monoclinic ZnSO4·H2O [#15] was studied in G0W0 from r2SCAN, where its calculated G0W0 band gap equals 8.18 eV.

trigonal SnLi2TeO6 [#163] was studied in G0W0 from r2SCAN, where its calculated G0W0 band gap equals 5.54 eV. When SnLi2TeO6 (Pnn2) is measured, the band gap is 4.0 eV.